At the r2SCAN+U level, tetragonal spinel Mn2CoO4 (remark: the magnetic order is undecided) shows a site magnetic moment (max.) of 3.33 Bohr magnetons, a saturation magnetization of 0.00 T and a FM stabilisation energy against the most favourable competing order of -57 meV per magnetic atom. Experimentally, Mn2CoO4 (spinel) has a saturation moment per atom of 0.014 μB (4 K). According to PET-OMat-S (machine-learned potential), intermetallic AuAg2In (No. 156) (remark: doubtful: it relaxed to a cell whose proportions differ from the given one's by over 8%) has a lowest q = 0 optical phonon frequency ν_opt (minus sign if imaginary) of 47.73 cm⁻¹. According to r2SCAN+U, Li2MnI4 (I-42m) has a density ρ of 3.70 g/cm3 and an energy relative to the most stable decomposition products of 17 meV per atom. At the PBEsol, from the optical spectrum level, LiAcSb2Se (P4/nmm) (wavelength: 1064, thickness: 10) shows a free-carrier plasma energy of 5.23 eV. According to HSE (25% exact exchange, 33% in cubic BN) defect energies in mass action, B-doped diamond (C) with a dopant concentration of 10^19.6 cm⁻³, annealed at 600 °C after growth at 1700 °C and a hydrogen pressure of 10^−1 bar (remark: hydrogen from H2 or its compound with the anion, whichever gives it the lower chemical potential) has a log10 hole carrier concentration (cm-3) of 18.03, a solid solubility as log10(atoms/cm³) of 19.82 and a dopant chemical potential relative to saturation of -0.161 eV. According to r2SCAN+rVV10, Mo2O6·H2O (No. 36) has a calculated Eg (direct) of 2.84 eV. At the r2SCAN meta-GGA level, Li2CoGeO4 (Pc) shows a density ρ of 4.02 g/cm3, an energy relative to the most stable decomposition products of 4 meV per atom and a cohesive energy of the solid of 4.78 eV atom⁻¹. According to DFT (PBE), LaTiO3 (lanthanum titanium oxide) (No. 167) has a volume of 12.4 A^3/atom. Measurements on LaTiO3 (Pm-3m) find a volume of 12.05 Å³/atom (diffraction). At the r2SCAN meta-GGA level, L12 FeNi3 shows a DOS within ~0.2 eV of EF of 0.608 states/eV per atom, a spin polarization near EF of -56.97 %, a Voigt–Reuss–Hill shear modulus of 103.5 GPa, an E_VRH of 266.7 GPa, a second-order elastic constant C11 of 294.7 GPa and a second-order elastic constant C12 of 167.1 GPa. Experiment gives it a C11 of 246 GPa (298 K) and a C12 of 148 GPa (298 K). At the r2SCAN meta-GGA level, Zr3Cu4Si4 (zirconium copper silicide) (No. 71) shows a density ρ of 6.51 g/cm3, an energy relative to the most stable decomposition products of -19 meV per atom, a cohesive energy of the solid of 5.29 eV atom⁻¹ and an electronic density of states at the Fermi level N(EF) of 0.44 per eV per atom. According to r2SCAN meta-GGA, SrGaSnH (strontium gallium tin hydride) (No. 156) has a magnetization M of 0.00 μB per atom. According to r2SCAN meta-GGA, Cs2Y2W3O13 (cesium yttrium tungsten oxide) (No. 15) has a volume of 21.3 A^3/atom. At the HSE06 hybrid DFT level, Nowotny–Juza MgLiAs shows a high-frequency relative permittivity of 6.95, a frequency of the lowest Γ-point optical mode of 249 cm⁻¹ and a frequency of the highest optical mode at the Γ point (LO–TO splitting included) of 344 cm⁻¹. At the PBEsol, fully quasi-harmonic level, SrHfB2O6 (No. 148) shows a PBEsol orientation-averaged coefficient of linear thermal expansion α at 300 K in the full quasiharmonic approximation of 5.2 ppm/K. At the DFT (PBE) level, SrS2O7 (C2/c) shows a volume of 17.4 A^3/atom. At the r2SCAN+U level, CsYCoO4 (cesium yttrium cobalt oxide) (No. 148) shows a magnetization M of 0.00 μB per atom. At the r2SCANh level, Ca2LaH7 (calcium lanthanum hydride) (No. 139) shows a calculated VBM–CBM gap of 1.67 eV. According to DFT (PBEsol), rock-salt LaTe (Fm-3m) has a volume of 32.6 A^3/atom. In the lab, it shows a volume of 33.32 Å³/atom (diffraction). At the HSE06 hybrid DFT level, Bi2YO4Br (No. 123) shows a calculated VBM–CBM gap of 2.24 eV. At the HSE06 hybrid DFT level, LiCuSe (lithium copper selenide) (No. 129) shows a calculated VBM–CBM gap of 1.76 eV. According to r2SCAN meta-GGA, BaSiH (No. 63) has a magnetization M of 0.00 μB per atom. At the r2SCAN+rVV10 level, SbTeI (No. 160) shows a hole effective mass in the heaviest direction of 0.74 m0, a splitting between the top two valence bands at the VBM of 1.20 eV, a closest approach in energy of the next band to the lowest conduction band in the vicinity of the CBM of 0.41 eV, a smallest energy separation to the next band among states near the valence band maximum of 1.07 eV, a highest conduction- or valence-band effective mass m* in any direction of 0.74 m0 and a larger of the electron and hole density-of-states effective masses of 1.43 m0. According to SevenNet-l3i5 (machine-learned potential), Cu8O2SeS (No. 216) has a highest zone-center phonon frequency of the computed cell of 575.2 cm⁻¹. According to r2SCAN meta-GGA, K2ReH9 (potassium rhenium hydride) (No. 155) has a volume of 14.3 A^3/atom. In experiments on K2ReH9 (P-62m), the volume is 12.30 Å³/atom (diffraction). At the r2SCAN+rVV10 level, Tl4SrV2O8 (thallium strontium vanadium oxide) (No. 88) shows a magnetization M of 0.00 μB per atom. According to r2SCAN meta-GGA, LiB2C2 (No. 58) has a density ρ of 1.95 g/cm3, an energy relative to the most stable decomposition products of 216 meV per atom, a cohesive energy of the solid of 5.92 eV atom⁻¹ and an electronic density of states at the Fermi level N(EF) of 0.23 per eV per atom. According to a learned potential, which relaxed it where DFT didn't, Ti4RhC3 (R-3m) has an equilibrium volume predicted by a machine-learned interatomic potential of 11.35 A^3/atom, a MLFF formation energy at the MLFF-optimized geometry of -0.837 eV atom⁻¹ and an E_hull (ML potential only, no DFT relaxation) of 42 meV per atom. According to DFT (PBEsol), Li8SeO3 (No. 221) has a low-frequency dielectric constant of 11.8. According to r2SCAN+rVV10, K2PtBr6 (potassium platinum bromide) (No. 87) has an orientation-averaged dn/dp of 83.61 10⁻³ per GPa, a largest stress-optical coefficient of 90.4 per TPa, a highest AO figure of merit for longitudinal acoustic waves of 430.74 10⁻¹⁵ s³/kg and a highest value of the Brillouin figure n⁷p²/(ρv) of 3464.1 10⁻⁹ m² s/kg. According to MEAM (force field), osbornite (TiN) (-1.2% uniaxial strain along [110]) has a strain energy of 2.165 meV per atom and a uniaxial stress σ (positive in tension) of -6.106 GPa. According to r2SCAN meta-GGA, nitratine (NaNO3) (No. 167) has a low-frequency dielectric constant of 5.3. In the lab, it shows a static permittivity of 5.2 (293 K). According to DFT (PBEsol), Mg2ZnO3 (magnesium zinc oxide) (No. 139) (+0.75% biaxial strain in the (001) plane) has a B0 of 161 GPa.